DFT results

compound & symmetry & case & method & remark & result & experiment \\
\hline
BaSn & Cmcm, no. 63 & - & the learned potential PET-MAD (at r2SCAN's structures) & - & formation energy predicted by a machine-learning potential -0.868 eV atom⁻¹; machine-learned force field energy relative to decomposition products of other compositions -66 meV per atom; machine-learned force field (MLFF) pressure in the DFT-optimised unit cell -0.2 GPa & - \\
NiSb2O4 & P42/mbc & - & a learned potential, harmonic, on a structure that the potential relaxed and DFT didn't & - & lowest zone-center optical phonon frequency (MLIP, imaginary shown as negative) 48 cm^-1; highest Γ-point phonon frequency without LO-TO splitting (machine-learning potential) 766 cm^-1; minimum phonon frequency over cell-doubling q-points with a machine-learned interatomic potential (negative values denote imaginary frequencies) 25 cm^-1; largest imaginary phonon frequency from a machine-learning potential (given as negative, 0 if none) 0 cm^-1; maximum phonon frequency (machine-learning potential) 766 cm^-1; average vibrational frequency calculated with a machine-learned force field 332 cm^-1 & - \\
TiTa3Al2C2 & P3m1, no. 156 & - & r2SCAN meta-GGA & - & theoretical band-gap energy (incl. SOC) 0.00 eV & - \\
2H-copper scandium oxide & - & - & r2SCAN meta-GGA & - & theoretical E_g (direct) 2.57 eV & CuScO2 (3-layer polytype, R-3m): optical gap = 3.88 eV (powder, UV-vis absorption spectra) \\
NaOsF6 & Fm-3m & - & r2SCAN meta-GGA & - & Os-projected spin moment magnitude from a calculation with spin-orbit coupling 1.37 Bohr magnetons & - \\
Cs2SrMgI6 & Fm-3m, no. 225 & - & HSE06 hybrid DFT & - & theoretical E_g (direct) 4.01 eV; theoretical band-gap energy (incl. SOC) 3.78 eV; theoretical minimum vertical band gap in the presence of SOC 3.78 eV & - \\
bct Sn & I4/mmm & - & PET-OMat-S (machine-learned potential) & doubtful: it relaxed to a cell whose proportions differ from the given one's by over 8% & G_VRH 7.30 GPa; Young's modulus (Voigt–Reuss–Hill average) 20.87 GPa; stiffness matrix element C11 56.40 GPa; stiffness matrix element C12 51.01 GPa; stiffness matrix element C13 31.81 GPa; stiffness matrix element C33 107.4 GPa & Sn (I41/amd): shear modulus = 18 GPa, Young's modulus = 50 GPa \\
alpha-MnAs & P63/mmc & - & AM05 & - & a-axis length 3.568 angstrom; c 5.294 angstrom & a = 3.724, c = 5.706 Å (α, NiAs type) \\
CrRuF6 & R-3, no. 148 & - & r2SCAN+U & - & size of the Ru NMR quadrupolar coupling C_Q 219 MHz; highest nuclear quadrupole resonance frequency of ruthenium 65.6 MHz; main component V_zz of the EFG tensor at F 14.3 ×10²¹ V/m²; electric field gradient asymmetry η at the fluorine nucleus 0.25 & - \\
FeB-type YbAg & - & - & r2SCAN meta-GGA & - & main component V_zz of the EFG tensor at Ag 5.02 ×10²¹ V/m²; electric field gradient asymmetry η at the silver nucleus 0.71 & - \\
Sr2MgBiP & Cmc2_1, no. 36 & n-type carriers & HSE06 + SOC & - & Seebeck coefficient S at T = 600 K and doping concentration 1e+18 cm⁻³ -478 μV K⁻¹; Seebeck coefficient S at T = 600 K and doping concentration 1e+19 cm⁻³ -284 μV K⁻¹; Seebeck coefficient S at T = 600 K and doping concentration 1e+20 cm⁻³ -117 μV K⁻¹ & - \\
yttrium nickelate (YNiO3) & Pnma, no. 62 & - & r2SCAN meta-GGA & - & K_0 198 GPa & - \\
BeV2O6 & P4_32_12, no. 96 & - & HSE06 hybrid DFT & - & theoretical bandgap energy 4.30 eV & - \\
K3NaAu2As2 & Pm, no. 6 & - & r2SCAN+rVV10 & - & distance between the nearest gold and arsenic atoms 2.50 angstrom; distance between the nearest sodium and arsenic atoms 3.12 angstrom; distance between the nearest potassium and arsenic atoms 3.23 angstrom; distance between the nearest potassium and sodium atoms 3.34 angstrom & - \\
Zn2TaMoO6 & P21/m & - & r2SCAN+U and HSE06 & - & static relative permittivity 76.4 & - \\
Si0.78125Ge0.1875Sn0.03125/SiGe (Ge fraction 0.8125) interface, (001) orientation, at the in-plane lattice constant of Si & - & - & HSE06 + SOC & - & conduction band step from the first layer to the second layer 0.247 eV; valence band step from the second layer to the first layer -0.519 eV; theoretical band gap E_g of the first layer 0.843 eV; theoretical band gap E_g of the second layer 0.571 eV & - \\
Y3RhPt2InGe2 & Amm2 & - & r2SCAN meta-GGA & - & N(E_F) with SOC 0.43 per eV per atom & - \\
BaNiAu11 & C2/m, no. 12 & - & r2SCAN meta-GGA & - & avg. Bader charge (Ba) 1.40 e; avg. Bader charge (Ni) 0.35 e; avg. Bader charge (Au) -0.16 e & - \\
VCu3 & Pm-3m & - & rSCAN & - & density of states N(E) averaged over approximately E_F ± 0.2 eV 0.519 states/eV per atom; ⟨v_F⟩ 4.117 10⁵ m/s; spin polarization near the Fermi level -8.47 %; largest on-site spin moment 2.352 Bohr magnetons & - \\
YAl3N4 & Cm, no. 8 & - & r2SCAN meta-GGA & - & distance between the nearest aluminum and nitrogen atoms 1.85 angstrom; distance between the nearest yttrium and nitrogen atoms 2.12 angstrom & - \\
perovskite calcium zirconium sulfide & - & interstitial H atom & HSE06 hybrid DFT & further charges may be stable & charge-state transition level (-1/+1) referenced to the VBM 1.97 eV; charge-state transition level (-1/+1) under the CBM 0.06 eV & - \\
MnFe6Ga3(1 0 -2) surface & P2_1/m, no. 11 & - & r2SCAN meta-GGA & - & surface energy 1.41 J/m^2 & - \\
ordered In0.5Al0.5S & P-1, no. 2 & - & DFT (PBEsol) & - & transverse acoustic velocity v_T in polycrystalline form 1.767 km s⁻¹; Θ_D (elastic) 205.7 K & - \\
Hf2Al6Si & C2/m & - & r2SCAN meta-GGA & - & ratio of absorption cross-section to particle volume for a small sphere suspended in water at wavelengths of 400 to 700 nm 9.5 μm²/μm³; ratio of absorption cross-section to particle volume for a small sphere suspended in water at wavelengths of 700 to 1350 nm 3.3 μm²/μm³ & - \\